Computed values

Sr2Au4Ga3Al (space group P-4m2) | DFT-r2SCAN | bulk modulus: 79 GPa
rhombohedral Ca$_2$MgNi$_{16}$ (space group R3m) | DFT-r2SCAN | bulk modulus: 146 GPa
tetragonal TiCu$_3$Al$_2$ (space group P4/mmm) | DFT-r2SCAN | bulk modulus: 139 GPa
tetragonal Mg$_2$Ir$_5$SiB$_2$ (space group P4/mbm) | DFT-r2SCAN | bulk modulus: 259 GPa
orthorhombic Ba$_4$SbAsO (space group Cmcm) | r2SCAN+rVV10 | bulk modulus: 40 GPa
calcite-type ZnCO$_3$ | r2SCAN+D4 | bulk modulus: 139 GPa; vs observed: bulk modulus 124 GPa (compression equation of state)
Y3RhPt2InGe2 (space group Amm2) | DFT-r2SCAN | bulk modulus: 119 GPa
tetragonal Ba$_2$S$_3$ (space group I4$_1$md) | r2SCAN+rVV10 | bulk modulus: 40 GPa
tetragonal ZnGaAlS$_4$ (space group I$\bar{4}$) | DFT-r2SCAN | bulk modulus: 51 GPa
hexagonal CaNi$_2$Al (space group P6$_3$/mmc) | DFT-r2SCAN | bulk modulus: 69 GPa
orthorhombic ZnSiO$_3$ pyroxene | DFT-r2SCAN | bulk modulus: 65 GPa; vs observed: ZnSiO3 (clinopyroxene P21/c): bulk modulus 68 GPa (high-pressure phase)
ScPdSn4 (space group I4/mcm) | DFT-r2SCAN | bulk modulus: 74 GPa
YRh2GaGe (space group P4/nmm), on the lattice of YRh2GaSi | MACE-MPA-0 (machine-learned potential) | bulk modulus: 149 GPa
hexagonal NbV$_2$ (space group P6$_3$/mmc) | DFT-r2SCAN | bulk modulus: 196 GPa
YMg2Cu9 (space group P63/mmc) | DFT-r2SCAN | bulk modulus: 113 GPa
hexagonal Li$_8$GeO$_6$ (space group P6$_3$cm) | DFT-r2SCAN | bulk modulus: 81 GPa
monoclinic AgHg$_2$GaSe$_4$ (space group Cm) | r2SCAN+rVV10 | bulk modulus: 46 GPa
tetragonal YNiIrGe$_2$ (space group P4/nmm) | DFT-r2SCAN | bulk modulus: 154 GPa
tetragonal Ca$_2$Ni$_4$GaAs$_3$ (space group P$\bar{4}$m2) | DFT-r2SCAN | bulk modulus: 109 GPa
MnCoRuSn (space group F-43m) | DFT-r2SCAN | bulk modulus: 167 GPa
Cu2Fe3V(PO4)6 (space group P1) | r2SCAN+U | bulk modulus: 126 GPa
CaNb2Ru3 (space group P4/mmm) | DFT-r2SCAN | bulk modulus: 142 GPa
K3AlSb2 (space group Ibam) | r2SCAN+rVV10 | bulk modulus: 17 GPa
hexagonal MnPdGe (space group P$\bar{6}$2m) | DFT-r2SCAN | bulk modulus: 119 GPa